Compound; Space group; Functional; Result; experiment
NbIr2; I41/amd; r2SCAN meta-GGA; "convex hull distance ΔE_hull 14 meV per atom; cohesive energy (E_coh) 7.53 eV/atom; electronic DOS g(E_F) 0.53 per eV per atom; bare linear specific-heat coefficient γ_b 3.72 mJ/(mol K²); mass density 17.34 g cm⁻³; SOC-corrected formation energy -0.634 eV/atom"; -
Cu5Sn4 with 6 of 15 Cu atoms replaced by Ni and 2 of 12 Sn atoms by Pb; -; r2SCAN meta-GGA; "relative volume of formation -8.84 %; formation energy relative to the pure elements -0.112 eV/atom; formation energy relative to competing phases 0.025 eV/atom"; -
D024 HfPd3; -; r2SCAN meta-GGA; "convex hull distance ΔE_hull 0.0 meV per atom; cohesive energy (E_coh) 5.55 eV/atom; electronic DOS g(E_F) 0.15 per eV per atom; bare linear specific-heat coefficient γ_b 1.44 mJ/(mol K²); mass density 13.1 g cm⁻³; SOC-corrected formation energy -0.881 eV/atom"; formation enthalpy = -354 kJ/mol, or -0.917 eV per atom
tetragonal Ti5ZnSb2; I4/mcm; PET-MAD corrected by r2SCAN+rVV10, by thermodynamic integration; "m.p. calculated with a potential corrected by density functional theory 1820 K; enthalpy of fusion from a DFT-corrected potential 236.8 kJ/mol; relative volume change upon melting from a DFT-corrected interatomic potential 6.6 %"; -
triclinic Ca2LaRuO6; P-1; r2SCAN meta-GGA; "lattice vibrational entropy at 50 K 14 J/(mol K); lattice vibrational entropy at 100 K 53 J/(mol K); lattice vibrational entropy at 200 K 140 J/(mol K); lattice vibrational entropy at 298 K 212 J/(mol K); lattice vibrational entropy at 600 K 367 J/(mol K); lattice vibrational entropy at 1000 K 489 J/(mol K)"; -
Sr2Eu2SbAsO; I4mm; r2SCAN+rVV10; "convex hull distance ΔE_hull 3 meV per atom; cohesive energy (E_coh) 4.37 eV/atom; electronic DOS g(E_F) 0.07 per eV per atom; bare linear specific-heat coefficient γ_b 1.26 mJ/(mol K²); mass density 5.91 g cm⁻³; SOC-corrected formation energy -1.891 eV/atom"; -
hexagonal V2MoSe6; P-6m2; PBEsol+DMFT; coefficient of the T-linear term in the electronic heat capacity 30.096 mJ/(mol K²); -
SrPd4Al8; I4/mmm; r2SCAN meta-GGA; "convex hull distance ΔE_hull 38 meV per atom; cohesive energy (E_coh) 4.28 eV/atom; electronic DOS g(E_F) 0.25 per eV per atom; bare linear specific-heat coefficient γ_b 7.7 mJ/(mol K²); mass density 5.64 g cm⁻³"; -